compound  space group  system  theory  remark  result  expt.
L12 TiPt₃  -  -  r²SCAN  -  current spin polarization (I_maj − I_min)/(I_maj + I_min) 0.00 %; smallest unscreened plasma frequency for any polarisation direction 2.52 eV; maximum directional plasma frequency ω_p,max 2.52 eV; resistivity × mean free path (ρλ) 36.6 10⁻¹⁶ Ω m²; ρλ along the best axis 36.6 10⁻¹⁶ Ω m²; (ρλ)_max (worst axis) 36.6 10⁻¹⁶ Ω m²  -
Nb2Co5Ir  Amm2  -  r²SCAN  -  NN Co–Co separation 2.50 angstrom; minimum Co–Ir interatomic distance 2.52 angstrom; minimum Nb–Co interatomic distance 2.56 angstrom  -
Cm(BF₄)₃  P6₃/m  -  r²SCAN  -  Bader partial charge averaged over Cm sites 2.46 e; average partial charge on boron by Bader partitioning 2.52 e; average partial charge on fluorine by Bader partitioning -0.84 e  -
anticotunnite sodium sulfide  -  -  rev-vdW-DF2  -  crystal density 2.03 g/cm^3; energy above the convex hull of competing phases 32 meV atom⁻¹  Na2S (C1, Fm-3m): density 1.856 g/cm³
Ag₂HgGeTe₄  I4̄2m  -  r²SCAN+rVV10  -  Ag 4d PDOS at E_F (states/eV/Ag atom) 0.009; Hg 5d PDOS at E_F (states/eV/Hg atom) 0.002; Ge 4s PDOS at E_F (states/eV/Ge atom) 0.001; Ge 4p PDOS at E_F (states/eV/Ge atom) 0.001; Te 5s PDOS at E_F (states/eV/Te atom) 0.00; Te 5p PDOS at E_F (states/eV/Te atom) 0.025  -
AgGaSnSe₄  I4̄  -  r²SCAN+rVV10 and r²SCAN  -  stiffness matrix element C11 47.6 GPa; stiffness matrix element C12 21.5 GPa; stiffness matrix element C13 30.9 GPa; stiffness matrix element C33 50.5 GPa; stiffness matrix element C44 25.2 GPa; stiffness matrix element C66 21.8 GPa  -
tapiolite-(Mn) (manganese tantalate)  -  evaluated at temperature T = 300 K  r²SCAN+U  -  wavenumber below which vibrational modes carry 50% of the heat current 68 1/cm; wavenumber below which vibrational modes carry 90% of the heat current 226 1/cm  -
Cu₂ZnO₄  I4₁/amd  -  r²SCAN  -  calculated change in the smallest direct energy gap per unit volumetric strain 1.83 eV; incompressibility K 81.5 GPa  -
alpha-tin monoxide  -  -2% [110] uniaxial strain  r²SCAN  -  electronic density of states near the Fermi level (within about 0.2 eV) 0.037 states/eV per atom  -
Nb₂WCo₉  P4/mmm  -  r²SCAN  -  electric field gradient V_zz at Nb 0.23 ×10²¹ V/m²; quadrupole asymmetry parameter for niobium 0.00; absolute value of the nuclear quadrupole coupling constant of niobium 1.81 MHz; max. NQR freq. (Nb) 0.302 MHz; electric field gradient V_zz at W -1.65 ×10²¹ V/m²; quadrupole asymmetry parameter for tungsten 0.00  -
Y₂PdAg  P4/mmm  -  r²SCAN  -  real permittivity ε′ at 633 nm -3.2; imaginary part of the dielectric constant at a wavelength of 633 nm 7.8  -
Nb2RuSi2  C2/m  neutral Nb vacancy, 30-atom cell, from the pure elements  GGA-PBEsol  -  defect formation energy 3.22 eV  -
PdSe₂Br₆  P1̄  P = 3 GPa  HSE06+D3  doubtful: it relaxed to a cell whose proportions differ from the given one's by over 8%  lowest zone-center optical phonon frequency (negative if imaginary) 44.51 1/cm  -
V₂MoO₈  Cmm2  +1% (001) biaxial strain  CHGNet 0.3.0 (machine-learned potential)  -  volume per atom 13.7 Å3/atom  unstrained V2MoO8 (Cmm2): volume 13.18 Å³/atom (diffraction)
orthorhombic KCuO₂(110) on top of orthorhombic ZnGeN₂(100)  -  -  r²SCAN+rVV10  -  work of interfacial separation 1.15 J/m²; minimum distance across the interface d_min 1.90 angstrom; interface dipole potential -3.28 eV  -
RbBe2F5  C2  +3% shear strain between [010] and [100]  optB88-vdW  -  calculated band gap 7.39 eV  -
Ba₂Au₃  Cmcm  (001) surface plane, terminated by Ba₂Au₃ over Ba₂Au₃  r²SCAN  -  surface energy σ 0.62 J/m²  -
KHg₅Br₁₁  C2/m  -  r²SCAN+rVV10  -  volume per atom 31.2 Å3/atom  -
B2 cobalt aluminide  Pm3̄m  -  rev-vdW-DF2  -  isotropic shear modulus 121 GPa; tensile modulus (isotropic) 299 GPa; isotropic Poisson ratio ν 0.233; elastic tensor component C11 312 GPa; elastic tensor component C12 124 GPa; elastic tensor component C13 124 GPa  Young's modulus 294 GPa (B2)
InGa₇N₈  Cm  Va_Ga, 2a (0.09, 0, 0.67)  HSE  further charges may be stable  trap level E_t − E_v (-/2-) 1.54 eV; trap depth E_c − E_t (-/2-) 1.15 eV; trap level E_t − E_v (2-/3-) 2.09 eV; trap depth E_c − E_t (2-/3-) 0.60 eV  -
RbBi₄S₆  Cmcm  -  r²SCAN+rVV10  -  free-carrier plasma frequency 2.63 eV; rms band velocity at the Fermi level 6.61 ×10⁵ m/s; electrical resistivity times electron MFP 51.7 ×10⁻¹⁶ Ω m²; minimum plasma frequency 0.65 eV; ħω_p (max) 4.23 eV; ρ_0λ along the best axis 20.8 ×10⁻¹⁶ Ω m²  -
cesium hexafluorotitanate  P3̄m1  -  r²SCAN  -  u_rms,∥c(Cs, 298 K) 0.156 angstrom; r.m.s. amplitude of thermal vibration of Cs transverse to the c-axis at T = 298 K 0.135 angstrom; u_rms,∥c(Ti, 298 K) 0.132 angstrom; r.m.s. amplitude of thermal vibration of Ti transverse to the c-axis at T = 298 K 0.113 angstrom; u_rms,∥c(F, 298 K) 0.170 angstrom; r.m.s. amplitude of thermal vibration of F transverse to the c-axis at T = 298 K 0.154 angstrom  -
K₂LaPuS₄  P2/m  -  r²SCAN+rVV10  -  N_v at 300 K 2e+20 per cm³; E(VB) − E(VB−1) in the spin channel of the valence-band maximum 0.00 eV; energy offset to the valence-band maximum of the other spin channel 1.60 eV  -
EuIn₄  C2/m  -  r²SCAN  -  dip position in the reflection spectrum 740 nm; R at the reflectance dip 61 %  -
PtSe2 on ZrSeS  -  -  r²SCAN+rVV10  -  E_b 14.3 meV/Å^2; interlayer distance d 3.34 angstrom; interface dipole energy -0.0694 eV  -
cubic YN(100) on top of tetragonal Zr₃GeO₈(001)  -  -  r²SCAN+rVV10  -  work of interfacial separation 1.75 J/m²; minimum distance across the interface d_min 2.14 angstrom; interface dipole potential -1.91 eV  -
Bi₂MnRuO₈  Cmmm  evaluated at temperature T = 300 K  r²SCAN+U  -  median free path ℓ of the phonons that carry heat 28 nm; v_median of heat-carrying phonons 3.0 km/s; median τ of heat-carrying phonons 9.4 ps  -
Ba2AcRhO6  C2/m  -  r²SCAN  -  Rh spin moment magnitude (with SOC) 0.96 μ_B; O spin moment magnitude (with SOC) 0.11 μ_B; total spin magnetic moment with spin-orbit coupling 1.98 μB per formula unit  -
platinum hexafluoride  Pnma  -  HSE  -  magnitude of the largest Pt magnetic moment within atomic spheres 0.74 μ_B; magnitude of the largest F magnetic moment within atomic spheres 0.16 μ_B  -
Pt₂AuIn  P4/mmm  -  GGA-PBEsol  -  elastic Debye temperature θ_D 256.1 K  -
Pt2P  Cmc21  -  r²SCAN  -  ε_2^inter(3 eV) 16; ε_2^inter(5 eV) 11  -
KCu₃Se₂  P3̄m1  -  DFT-LDA  doubtful: it relaxed to a cell whose proportions differ from the given one's by over 8%  lowest zone-center optical phonon frequency (negative if imaginary) 56.99 1/cm  -